Calculated properties

crystal, space group, measured, theory, remark, formation energy from the elements [eV atom⁻¹]
Sn₂Si₄C₅Ge, "Pmm2, No. 25", -, PET-OMat-S (machine-learned potential), -, 0.35
Cr₂NiO₇, "I4₁/a, No. 88", -, r2SCAN+U, -, -1.52
Hg₄K₃, "Immm, No. 71", -, r2SCAN meta-GGA, -, -0.27
SnNiLaN, "P4/nmm, No. 129", -, GGA-PBEsol, -, -0.73
Zn₄Hg₃Se₇, "I4̄m2, No. 119", -, GGA-PBEsol, -, -0.45
L12 YPd3, Pm-3m, formation enthalpy = -316 kJ/mol (by direct synthesis calorimetry), vdW-DF3-opt2, -, -0.90
ZrYSr₂O₆, "P2₁/c, No. 14", -, r2SCAN meta-GGA, -, -3.27
AuSbTe, "C2/c, No. 15", -, r2SCAN+SOC, doubtful: it includes the strain energy of another functional's geometry, -0.13
Pt3Ni5, P4/mmm, -, HSE06 hybrid DFT, doubtful: it includes the strain energy of another functional's geometry, -0.20
MoTiS₃, "P2₁/m, No. 11", -, r2SCAN meta-GGA, -, -1.24
TiAg₂SrS₄, "I4̄2m, No. 121", -, r2SCAN meta-GGA, -, -1.20
half-Heusler FeNbSb, -, -, rev-vdW-DF2, -, -0.35